Simulation summary

## TaMoCoRh [Pmmm]
PET-OMat-S (machine-learned potential) results
ΔE_f: -0.18 eV atom⁻¹

## K2NiF4-type Cs2CdCl4 [I4/mmm]
r²SCAN+rVV10 results
ΔE_f: -2.01 eV atom⁻¹
experimental value: formation enthalpy -1326 kJ/mol (powder, 298.1 K, solution calorimetry)

## La6IrZn5 [Cmmm]
r2SCAN results
ΔE_f: -0.41 eV atom⁻¹

## CaCu3Cr2Sb2O12 [Pn-3]
r²SCAN+U results
ΔE_f: -1.81 eV atom⁻¹